Simulation summary

compound, space group, case, theory, remark, result, expt.
TiAl3 (101) [I4/mmm] on top of Cu2HgSiS4 (010) [Pmn2_1], -, -, r²SCAN+rVV10, this method failed a lab check: work of separation, separation work 1.65 J/m^2, -
Nb5Si3, I4/mcm, at p = 8 GPa, r²SCAN+D3(BJ)-ATM, -, mean atomic volume 15.4 Å^3/atom, Nb5Si3 (I4/mcm) at ambient pressure: volume = 16.03 Å³/atom (diffraction)
C12H11NO3, Pc, -, r²SCAN+rVV10, -, number of electrons in occupied 2p states per C atom 2.8; C 2p-band center vs. VBM (occupied states) -4.61 eV; number of electrons in occupied 1s states per H atom 0.7; H 1s-band center vs. VBM (occupied states) -5.88 eV; number of electrons in occupied 2p states per O atom 4.7; O 2p-band center vs. VBM (occupied states) -3.09 eV, -
CaCu3Ti4O12, Im-3, "(110) surface, ending in 2 O over O, from the bulk band edges", HSE06, -, surface ionization energy 7.46 eV, -
TiSi2 (010) [Cmcm] on top of SrCaSn (100) [Pnma], -, -, r²SCAN+rVV10, this method failed a lab check: work of separation, separation work 1.36 J/m^2, -
CeBiNSe2, P4/nmm, -, r2SCAN, -, B_0 60 GPa, -
IrTe6Br3, R-3c, "F-for-Br substitution, in equilibrium with the competing phases the host would decompose into", r²SCAN+rVV10 with HSE06 band edges, -, ΔE_f(q = 0) with the Fermi energy at the VBM 0.54 eV, -
Sr2Hf3O8, C2/m, "O self-interstitial, under the most favorable growth conditions for the defect", r²SCAN with HSE06 band edges, -, E_form (E_F at midgap) 1.56 eV, -
Sr3Al2Si4, C2/m, -, r2SCAN, -, B_0 55 GPa, -
Ca2SbO2Se2, C2/m, -, r2SCAN, -, unscreened free-electron (Drude) plasma energy 2.20 eV; smallest principal Drude plasma energy ħω_p 0.39 eV; lowest plasmon energy ħω_pl 1.20 eV; interband absorption edge 1.96 eV; width of the transparent window on the high-energy side of the plasmon 0.75 eV; solar energy absorption of an opaque layer 74 %, -
Be3ZnSTe3, R3m, -, PBEsol, -, B_0 64 GPa, -
LaMn2SiGeC, P4mm, -, PBEsol+DMFT, -, largest persistent d-electron local moment in the paramagnet 1.790 Bohr magnetons; largest equal-time local magnetic moment of any d shell 2.566 Bohr magnetons; effective mass enhancement 3.642, -